Calculated properties

formula  symmetry  theory  result  experimental value
rhombohedral Ni3TeO6 (nickel orthotellurate)  R3  revTPSS  average volume per atom 10.4 Å³ per atom  volume = 10.37 Å³/atom (292 K, diffraction)
HfZrCo2  P4/mmm  r2SCAN  average volume per atom 16.2 Å³ per atom  -
orthorhombic Y3PtO  Cmcm  r2SCAN  E_f -1.83 eV atom⁻¹  -
cubic GeSi64  P-43m  r2SCAN  single-axis rms displacement u_rms (Ge, 0 K) 0.059 Å; single-axis rms displacement u_rms (Si, 0 K) 0.049 Å  -